Simulation summary

monoclinic potassium iron tungsten oxide K6FeW2O12 (C2/m); r2SCANh; maximum on-site magnetic moment 1.37 Bohr magnetons; magnetic polarization J 0.00 T; energy by which FM order is favored over the best competing order -2 meV per magnetic atom
triclinic CuFe2Ti3(PO4)6 (P1); r2SCAN+U (remark: the magnetic order is undecided); maximum on-site magnetic moment 3.54 Bohr magnetons; magnetic polarization J 0.19 T; energy by which FM order is favored over the best competing order 0.0 meV per magnetic atom
Ni5Ge (Cmme); DFT-r2SCAN; maximum on-site magnetic moment 0.62 Bohr magnetons; magnetic polarization J 0.00 T; magnitude of the spin polarization at the Fermi level 0.00 %; energy by which FM order is favored over the best competing order -4 meV per magnetic atom
monoclinic Li2Mn2(PO4)3 (P21/c); r2SCAN+U (remark: the magnetic order is undecided); maximum on-site magnetic moment 3.36 Bohr magnetons; magnetic polarization J 0.00 T; energy by which FM order is favored over the best competing order 0.0 meV per magnetic atom
delafossite CuFeO2 (R-3m); r2SCAN+U+rVV10; maximum on-site magnetic moment 4.00 Bohr magnetons; magnetic polarization J 0.00 T; energy by which FM order is favored over the best competing order -11 meV per magnetic atom [observed: ordered moment 4.4 μB (delafosite, for Fe), saturation moment per atom 1.25 μB (delafossite, rhombohedral, powder, in a saturating field, 8 K, pulsed-field magnetization)]
tetragonal zinc cobalt selenide Zn3CoSe4 (I-42m); DFT-r2SCAN; maximum on-site magnetic moment 2.38 Bohr magnetons; magnetic polarization J 0.00 T; energy by which FM order is favored over the best competing order -16 meV per magnetic atom
tetragonal barium osmium boride BaOsB (P4/nmm); DFT-r2SCAN; maximum on-site magnetic moment 0.16 Bohr magnetons; magnetic polarization J 0.00 T; magnitude of the spin polarization at the Fermi level 0.00 %; energy by which FM order is favored over the best competing order -23 meV per magnetic atom
tetragonal intermetallic NbMoAl6 (P4/mmm); DFT-r2SCAN; maximum on-site magnetic moment 0.57 Bohr magnetons; magnetic polarization J 0.00 T; magnitude of the spin polarization at the Fermi level 0.00 %; energy by which FM order is favored over the best competing order -18 meV per magnetic atom
orthorhombic cobalt molybdenum fluoride CoMoF7 (Cmmm); r2SCAN+U+rVV10; maximum on-site magnetic moment 3.04 Bohr magnetons; magnetic polarization J 0.00 T; energy by which FM order is favored over the best competing order -96 meV per magnetic atom
triclinic NiSiO4 (P-1); r2SCAN+U; maximum on-site magnetic moment 1.70 Bohr magnetons; magnetic polarization J 0.00 T; energy by which FM order is favored over the best competing order -28 meV per magnetic atom
trigonal cobalt copper carbide Co4CuC4 (P-3m1); DFT-r2SCAN (remark: the magnetic order is undecided); maximum on-site magnetic moment 1.95 Bohr magnetons; magnetic polarization J 0.00 T; magnitude of the spin polarization at the Fermi level 0.00 %; energy by which FM order is favored over the best competing order 0.0 meV per magnetic atom
hexagonal intermetallic La5In3 (P63/mcm); DFT-r2SCAN (remark: the magnetic order is undecided); maximum on-site magnetic moment 0.21 Bohr magnetons; magnetic polarization J 0.11 T; magnitude of the spin polarization at the Fermi level 13 %; energy by which FM order is favored over the best competing order 3 meV per magnetic atom